Computed values

PET-MAD-S 1.6 (machine-learned potential) gives tetragonal K2MgSiTe4 (space group No. 82) a min. optical phonon freq. at Γ (imag. as negative) of 32.94 cm^-1.
PET-OMat-S (machine-learned potential) gives rhombohedral Nb2NiAl3 (space group No. 166) a min. optical phonon freq. at Γ (imag. as negative) of 123.9 cm^-1.
GGA-PBEsol gives monoclinic KHgS (space group No. 12) a min. optical phonon freq. at Γ (imag. as negative) of 47.42 cm^-1.
HSE predicts that tetragonal BaPdGe3 (space group No. 107) (at 0.5 GPa) has a min. optical phonon freq. at Γ (imag. as negative) of 99.33 cm^-1.
PET-OMAD-S+D3(BJ) (machine-learned potential) gives triclinic C8H6IN (space group No. 2) a min. optical phonon freq. at Γ (imag. as negative) of 26.53 cm^-1.
GGA-PBEsol predicts that Cd3N2 (space group P-3m1) has a min. optical phonon freq. at Γ (imag. as negative) of 77.89 cm^-1.
PET-OMAD-S (machine-learned potential) predicts that SiGe9 (space group I-4m2) (-0.8% uniaxial strain along [110]) has a min. optical phonon freq. at Γ (imag. as negative) of 59.83 cm^-1.
r2SCAN+D3(BJ) gives triclinic Al2IClBr4 (space group No. 1) a min. optical phonon freq. at Γ (imag. as negative) of 64.38 cm^-1.
r²SCAN predicts that orthorhombic Cd2OSe (space group No. 62) has a min. optical phonon freq. at Γ (imag. as negative) of 23.70 cm^-1.
r²SCAN gives rhombohedral In3Al2N3P2 (space group No. 160) (on the lattice of Ga3Al2N3P2) a min. optical phonon freq. at Γ (imag. as negative) of -37.58 cm^-1.
r²SCAN gives rhombohedral NiPt (space group No. 166) (+2.25% biaxial strain in the (10-10) plane, other dimensions held) a min. optical phonon freq. at Γ (imag. as negative) of 115.1 cm^-1.
In experiments on unstrained RuAl (Pm-3m), the resistivity is 14.3 μΩ cm (polycrystal, 300 K, van der Pauw). r²SCAN gives CsCl-type ruthenium aluminide (-4.5% uniaxial strain along [111], other dimensions held) a min. optical phonon freq. at Γ (imag. as negative) of 328.6 cm^-1, a phonon-limited basal-plane resistivity at room temperature of 6.244 micro-ohm cm, a c-axis resistivity due to electron-phonon scattering at room temperature of 5.840 micro-ohm cm, an e-ph coupling constant of 0.367 and an electron mean free path λ (300 K) of 9.659 nm.
optB88-vdW predicts that cubic Ni3SnN (space group No. 221) (+3% biaxial strain in the (111) plane) has a min. optical phonon freq. at Γ (imag. as negative) of -72.63 cm^-1.
GGA-PBEsol gives zinc-blende mercury telluride (+2% uniaxial strain along [111], other dimensions held) a min. optical phonon freq. at Γ (imag. as negative) of 102.5 cm^-1.
r²SCAN predicts that epsilon-Au3In has a min. optical phonon freq. at Γ (imag. as negative) of 40.47 cm^-1.
HSE predicts that Ba2NiHg (space group R3m) (on the lattice of Ba2NiZn) has a min. optical phonon freq. at Γ (imag. as negative) of 43.55 cm^-1.
PET-MAD-S 1.6 (machine-learned potential) predicts that NbCu2 (space group Immm) (on the lattice of NbPd2) has a min. optical phonon freq. at Γ (imag. as negative) of 121.0 cm^-1.
r²SCAN gives tetragonal VTl2F4 (space group No. 139) (+2.4% biaxial strain in the (001) plane, other dimensions held) a min. optical phonon freq. at Γ (imag. as negative) of 20.33 cm^-1.
GGA-PBEsol gives cubic IrAg7 (space group No. 225) (+3% biaxial strain in the (001) plane) a min. optical phonon freq. at Γ (imag. as negative) of 61.36 cm^-1.
N12 gives tetragonal Na2MgSiSe4 (space group No. 121) a min. optical phonon freq. at Γ (imag. as negative) of 82.82 cm^-1, a direction-averaged optical dielectric constant of 5.487, a directionally averaged long-wavelength refractive index of 2.342 and a signed birefringence (nε − nω) of 0.141.
PET-OMat-S (machine-learned potential) predicts that AlHfZn (space group I4mm) has a min. optical phonon freq. at Γ (imag. as negative) of 119.6 cm^-1.
PET-OMAD-S (machine-learned potential) predicts that trigonal LiYS2 (space group No. 164) has a min. optical phonon freq. at Γ (imag. as negative) of 101.7 cm^-1.
GGA-PBEsol predicts that AgCuZn4 (space group P4/mmm) has a min. optical phonon freq. at Γ (imag. as negative) of 92.64 cm^-1.
HSE predicts that hexagonal AgPdH3 (space group No. 194) (on the lattice of KPdH3) has a min. optical phonon freq. at Γ (imag. as negative) of -414.4 cm^-1.
DFT-LDA predicts that tetragonal Al4NP2Sb (space group No. 115) has a min. optical phonon freq. at Γ (imag. as negative) of 63.92 cm^-1.
GGA-PBEsol gives VCrIr3Mn3 (space group P-6m2) (+1% uniaxial strain along [11-20]) a min. optical phonon freq. at Γ (imag. as negative) of 106.0 cm^-1.
r²SCAN gives MgYSn2 (space group P4/mmm) a min. optical phonon freq. at Γ (imag. as negative) of 82.86 cm^-1.
HSE predicts that BaAgCuBi2 (space group P4/nmm) has a min. optical phonon freq. at Γ (imag. as negative) of 25.38 cm^-1.
PET-MAD-S 1.6+D3(BJ) (machine-learned potential) predicts that orthorhombic BaZnOTe (space group No. 63) has a min. optical phonon freq. at Γ (imag. as negative) of -34.55 cm^-1.
HISS predicts that tetragonal TaTi2Mo5 (space group No. 139) has a min. optical phonon freq. at Γ (imag. as negative) of 114.5 cm^-1.
GGA-PBEsol predicts that SrCaPtAu (space group F-43m) has a min. optical phonon freq. at Γ (imag. as negative) of 50.50 cm^-1, an e-ph coupling constant of 0.349 and an electron mean free path λ (300 K) of 9.842 nm.
CHGNet 0.3.0 (machine-learned potential) predicts that rhombohedral ordered Sn0.25Si0.75 (space group No. 166) (-3% biaxial strain in the (0001) plane) has a min. optical phonon freq. at Γ (imag. as negative) of 29.38 cm^-1.